DFT results

L12 TiIr3 in No. 221 by LDA -> volume per atom 13.8 Å^3/atom [observed: volume = 14.36 Å³/atom (diffraction)]
Zr2FeNiSb2 in No. 160 by r²SCAN -> volume per atom 18.9 Å^3/atom
PbTa3(PO4)6 in No. 146 by r²SCAN -> volume per atom 14.5 Å^3/atom
ordered Cs0.5Li0.5I in No. 36 by r2SCAN+rVV10 -> volume per atom 39.4 Å^3/atom
Sc3Pd2Hg in No. 123 by HSE12s -> volume per atom 19.2 Å^3/atom
Hg4ZnSe2Te3 in R3m by LC-ωPBE+SOC -> volume per atom 29.6 Å^3/atom
Sc6Sb5As in No. 12 by r²SCAN -> volume per atom 24.6 Å^3/atom
zinc blende cadmium telluride in No. 216 by HSE06+D3 -> volume per atom 33.5 Å^3/atom [observed: volume = 34.01 Å³/atom (diffraction)]
antiperovskite Mn3NiN in Pm-3m by r²SCAN -> volume per atom 11.7 Å^3/atom [observed: volume = 11.74 Å³/atom (diffraction)]
Cu5Ge in C2/m by PBEsol -> volume per atom 11.9 Å^3/atom
NbP2Se7 in Pbam by r2SCAN+rVV10 -> volume per atom 26.3 Å^3/atom
SnSiO4 in Cmmm, -4.5% biaxial strain in the (001) plane by SevenNet-l3i5 (machine-learned potential) -> volume per atom 9.6 Å^3/atom
CsLiZnO2 in No. 119 by PBEsol -> volume per atom 14.8 Å^3/atom
C2H4N4O in No. 14 by r2SCAN+rVV10 -> volume per atom 9.4 Å^3/atom [observed: volume = 10.02 Å³/atom (100 K, diffraction)]
HfMnIrGe in No. 216 by MACE-MPA-0+D3(BJ) (machine-learned potential) -> volume per atom 15.0 Å^3/atom
3C-silicon carbide in No. 216, -0.5% (111) biaxial strain by MACE-MPA-0 (machine-learned potential) -> volume per atom 10.5 Å^3/atom [observed: unstrained SiC (F-43m): volume = 10.35 Å³/atom (diffraction)]
ZnSnP2 (zinc tin phosphide) in No. 115, external pressure of 8 GPa by LDA -> volume per atom 19.9 Å^3/atom
Co2TaSi2 in No. 139 by PBEsol -> volume per atom 12.4 Å^3/atom
NaTaO3 (sodium tantalum oxide) in No. 65 by r²SCAN -> volume per atom 12.8 Å^3/atom [observed: NaTaO3 (Pnma): volume = 11.74 Å³/atom (diffraction)]
Hf4MoGe3 in I4/mcm by HSE06 -> volume per atom 17.9 Å^3/atom
C14H30O22S2Zn in P-1 by r2SCAN+rVV10 -> volume per atom 9.0 Å^3/atom
HfRuIr2 in No. 123 by r²SCAN -> volume per atom 15.2 Å^3/atom
Mn2SnF6 in No. 162 by r2SCAN+U -> volume per atom 15.0 Å^3/atom
HfAuCu4 in No. 216 by r2SCAN+SOC -> volume per atom 13.6 Å^3/atom